DFT results

monoclinic Zn2Sn2AsP3 (No. 5), temp. 300 K / r2SCAN / lattice thermal conductivity along the a axis 26 W/m·K / phonon thermal conductivity along b 24 W/m·K / κph ∥ c 26 W/m·K [experiment: ZnSnP1.5As0.5 (alloy, I-42d): thermal conductivity 2.2 W/(m K) (300 K, flash thermal diffusivity)]
PrPS (Pnma), at 300 K / r2SCAN / lattice thermal conductivity along the a axis 6.0 W/m·K / phonon thermal conductivity along b 8.2 W/m·K / κph ∥ c 3.3 W/m·K
orthorhombic MgB4 (No. 62), temp. 600 K / r2SCAN / lattice thermal conductivity along the a axis 5.4 W/m·K / phonon thermal conductivity along b 9.4 W/m·K / κph ∥ c 6.4 W/m·K
PtGeO4 (C2/m), at 600 K / r2SCAN+rVV10 / lattice thermal conductivity (kL) 25 W/m·K / monoisotopic lattice thermal conductivity 25 W/m·K / lattice thermal conductivity at a grain size of 100 nm 15 W/m·K / lattice thermal diffusivity 7.3 mm²/s / isochoric volumetric heat capacity 3.35 MJ/(m³ K) / heat-capacity-weighted anharmonic linewidth-to-frequency ratio in percent 1.7
B6C (R-3m), at 600 K / r2SCAN / lattice thermal conductivity (kL) 47 W/m·K / monoisotopic lattice thermal conductivity 51 W/m·K / lattice thermal conductivity at a grain size of 100 nm 27 W/m·K / lattice thermal diffusivity 11 mm²/s / isochoric volumetric heat capacity 4.14 MJ/(m³ K) / heat-capacity-weighted anharmonic linewidth-to-frequency ratio in percent 0.54
Gd2GeO5 (P21/c), at 600 K / r2SCAN / lattice thermal conductivity (kL) 1.4 W/m·K / monoisotopic lattice thermal conductivity 1.4 W/m·K / lattice thermal conductivity at a grain size of 100 nm 1.3 W/m·K / lattice thermal diffusivity 0.48 mm²/s / isochoric volumetric heat capacity 2.82 MJ/(m³ K) / heat-capacity-weighted anharmonic linewidth-to-frequency ratio in percent 6.1
rhombohedral Ca6N2Se3 (No. 167), temp. 600 K / r2SCAN / lattice thermal conductivity (kL) 1.5 W/m·K / monoisotopic lattice thermal conductivity 1.5 W/m·K / lattice thermal conductivity at a grain size of 100 nm 1.3 W/m·K / lattice thermal diffusivity 0.79 mm²/s / isochoric volumetric heat capacity 1.85 MJ/(m³ K) / heat-capacity-weighted anharmonic linewidth-to-frequency ratio in percent 6.3
trigonal WMoTe2Se2 (No. 156), temp. 600 K / r2SCAN+rVV10 / lattice thermal conductivity along the a axis 16 W/m·K / phonon thermal conductivity along b 16 W/m·K / κph ∥ c 0.80 W/m·K